Computed values

crystal & space group & system & measured & functional & result \\
\hline
LaZnPO & P4/nmm & P on O's site & - & r2SCAN with HSE06 band edges & zero-phonon line energy E$_{ZPL}$ for capture of an electron by the defect with charge 0 0.75 eV; lattice reorganization energy λ (e⁻ capture, initial q = 0) 0.47 eV; average phonon energy ⟨ħω⟩ for electron trapping at a defect of charge 0 41 meV; lower bound on the Huang–Rhys factor S for electron capture in charge state 0 11.6; classical electron capture barrier for charge state 0 0.04 eV \\
SrTa2O6 & Pnma & on the r2SCAN structure & band gap = 4.4 eV (powder, diffuse-reflection absorption spectroscopy) & r2SCAN with independent particles and HSE06's gap, where absorption reaches 1 per μm & computed E$_g$,opt 5.13 eV \\